Rb2TlPbF6 in C2
functional: r2SCAN
shortest Tl–F bond length: 2.39 Å
shortest Pb–F bond length: 2.40 Å
shortest Rb–F bond length: 2.81 Å

tetragonal Ni4Pt4V in I4/mmm
functional: r2SCAN
Drude plasma frequency: 4.73 eV
RMS Fermi velocity: 3.91 ×10⁵ m/s
electrical resistivity times electron MFP: 9.97 ×10⁻¹⁶ Ω m²
min. plasma freq.: 4.38 eV
largest intraband plasma frequency: 5.35 eV
electrical resistivity times electron mean free path (ρ·λ) for transport along the best axis: 8.17 ×10⁻¹⁶ Ω m²

NdZn2Ga2 in I4/mmm
functional: r2SCAN
atomic volume: 18.7 A^3/atom

Ti5Co6Al in Immm
functional: r2SCAN
Drude plasma frequency: 2.80 eV
RMS Fermi velocity: 3.00 ×10⁵ m/s
electrical resistivity times electron MFP: 20.3 ×10⁻¹⁶ Ω m²
min. plasma freq.: 2.51 eV
largest intraband plasma frequency: 3.16 eV
electrical resistivity times electron mean free path (ρ·λ) for transport along the best axis: 16.7 ×10⁻¹⁶ Ω m²

orthorhombic Ca7Ge3H3Li in Pnma, Ca on the Li site, at the chemical potential limit most favorable to the defect
functional: r2SCAN with HSE06 band edges
midgap formation energy: 0.43 eV

Bi3InS6 in R3m, at 0.5 GPa
functional: HSE06+D3
computed band gap Eg: 1.51 eV

Bi2HgO4 in C2/m
functional: r2SCAN+rVV10
computed Eg^dir: 2.69 eV
computed Eg (with SOC): 2.12 eV

TaNi6Ga in P4/mmm
functional: PBEsol
phonon-induced electrical resistivity parallel to the basal plane at room temperature: 15.38 μΩ-cm
phonon-limited resistivity along the c axis at room temperature: 19.56 μΩ-cm
dimensionless electron–phonon coupling λel-ph: 0.071
electronic mean free path at room temperature: 27.85 nm

YScZn3 in C2/m
functional: r2SCAN
free-carrier plasma energy without interband screening: 2.75 eV
minimum principal-axis bare plasma energy ħω_p,min: 2.09 eV
lowest plasmon energy: 12.73 eV
plasmonic quality factor −ε1/ε2 at 633 nm: 0.49
solar absorptance at zero transmittance: 38 %
daylight transmittance of a 10 nm film: 28 %

β-BW in Cmcm, at a temperature of 600 K
functional: r2SCAN
remark: metallic, and in good metals electrons carry most of the heat; by r2SCAN, their part is 56 W/(m K) at 300 K; the lattice part leaves out scattering by electrons, so may be too high
phonon thermal conductivity in the a direction inside one 100 nm grain: 8.5 W m-1 K-1
intragranular κ_lat along the b axis (grain size 100 nm): 9.3 W m-1 K-1
intragranular κ_lat along the c axis (grain size 100 nm): 11 W m-1 K-1

tetragonal HgMgSb4Si2 in I-4
functional: PET-OMAD-S (machine-learned potential)
atomic volume: 29.7 A^3/atom

CaCu3Co4O12 in Im-3
functional: r2SCAN
m(Co): 0.16 μ_B
m(O): 0.03 μ_B

tetragonal IrMoNb2 in P4/mmm
functional: r2SCAN
Vzz(Nb): 1.07 ×10²¹ V/m²
electric field gradient asymmetry η at the niobium nucleus: 0.00
magnitude of e²qQ/h at the Nb site: 8.29 MHz
frequency of the uppermost Nb NQR line: 1.38 MHz
Vzz(Mo): 5.28 ×10²¹ V/m²
electric field gradient asymmetry η at the molybdenum nucleus: 0.00

orthorhombic AlBa2Zn3 in Fmmm
functional: r2SCAN
bulk resistivity times mean free path along the axis where the product is largest: 31.0 ×10⁻¹⁶ Ω m²

WAs2 in C2/m, +1.2% biaxial strain in the (010) plane
functional: r2SCAN
maximum first-shell bond length around arsenic: 2.978 Å
out-of-plane strain normal to (010): -0.836 %

monoclinic AlCs3Te3 in P2_1/c
functional: r2SCAN+rVV10
normalized first moment of the occupied Te 5p projected density of states about the VBM: -1.00 eV

monoclinic Fe2(SeO3)3·H2O in P2_1/c
functional: HSE06
maximum magnitude of the atomic-sphere moment μ(Fe): 4.03 μ_B
maximum magnitude of the atomic-sphere moment μ(O): 0.10 μ_B

zinc-blende BN, holes in the valence band
functional: HSE06 + SOC
thermopower at 600 K for a doping level of 1e+18 cm⁻³: 677 μV/K
thermopower at 600 K for a doping level of 1e+19 cm⁻³: 479 μV/K
thermopower at 600 K for a doping level of 1e+20 cm⁻³: 284 μV/K
thermopower at 600 K for a doping level of 1e+21 cm⁻³: 112 μV/K

cubic O4Sc2Sr in Fd-3m
functional: r2SCAN
phonon cutoff frequency: 646 1/cm
maximum ωLO(Γ): 646 1/cm
mean phonon frequency: 329 1/cm
Debye temperature θD from the average phonon frequency: 631 K
largest frequency gap in the phonon band structure: 22 1/cm
zero-point energy: 61.2 meV/atom

hexagonal AlInO3 in P6_3/mmc
functional: PBEsol, with HSE06's band energies
product of the hole mobility and the 3/2 power of the relative DOS effective mass: 140 cm²/Vs
ab-plane hole mobility μh for tetragonal, trigonal or hexagonal symmetry: 7 cm²/Vs

Fm-3m TaC(100)/Ia-3 Lu2O3(100) contact
functional: r2SCAN+rVV10 with HSE06 band edges
remark: this method failed a lab check: a barrier's change between two metals on one substrate
φBn: 1.83 eV
φBp: 3.88 eV

monoclinic HfK2PbTe4 in P2/m
functional: r2SCAN+rVV10
number of 3p electrons per potassium atom in filled states: 6.0
normalized first moment of the occupied K 3p projected density of states about the VBM: -14.43 eV
number of 6s electrons per lead atom in filled states: 1.9
normalized first moment of the occupied Pb 6s projected density of states about the VBM: -7.41 eV
number of 6p electrons per lead atom in filled states: 1.8
number of 5d electrons per hafnium atom in filled states: 2.6

trigonal Ge9Pd25 in P-3
functional: r2SCAN
Bader partial charge averaged over Pd sites: -0.18 e
Bader partial charge averaged over Ge sites: 0.50 e

orthorhombic CaMg6Y5 in Immm
functional: r2SCAN
elastic stiffness C44: 42.6 GPa
elastic stiffness C55: 11.2 GPa
elastic stiffness C66: 42.5 GPa

triclinic Ni2Pt8Rh3 in P-1
functional: r2SCAN
Vzz(Ni): 2.71 ×10²¹ V/m²
electric field gradient asymmetry η at the nickel nucleus: 0.70
magnitude of e²qQ/h at the Ni site: 10.6 MHz
frequency of the uppermost Ni NQR line: 5.73 MHz

full-Heusler Co2FeGa
functional: PBEsol
magnetization M: 1.25 Bohr magnetons per atom
experiment: saturation moment per atom 1.26 μB

TiWB3 in Cmcm
functional: r2SCAN
G: 247 GPa
elastic modulus (E): 584 GPa
Poisson's ratio: 0.18
ρ: 9.51 g/cc
bulk modulus of elasticity: 304 GPa
universal anisotropy: 0.12

tetragonal AgHf2Pd3 in P4mm, +1% axial strain along [001] at fixed cross-section
functional: PBEsol
remark: without LO-TO splitting
top zone-centre optical mode: 182 1/cm

tetragonal FeS2 in I-42d, double counting: fixed, bands: r2scan, kelvin: 600
functional: r2SCAN+DMFT at 600 K with a fixed double counting, paramagnetic
Eg (DMFT, paramagnetic): 0.0 eV
DFT+DMFT mass enhancement factor: 1.30
Sommerfeld parameter γ per f.u. in dynamical mean-field theory (DMFT): 8.3 mJ/(mol K²)
long-lived local magnetic moment (DMFT): 0.36 μ_B
DMFT local moment μ_loc (instantaneous): 1.82 μ_B

orthorhombic Br4PbTl2 in Pbam
functional: r2SCAN+rVV10
splitting of the top two valence bands: 0.03 eV

orthorhombic Ba2CdO3 in Imm2
functional: HSE06
computed band gap Eg: 2.26 eV

tetragonal CaF4Pd in I4/mcm, neutral vacant Ca site, calcium chemical potential at its upper limit
functional: r2SCAN
formation energy without structural relaxation: 11.18 eV
variation of the total magnetic moment: 2 μ_B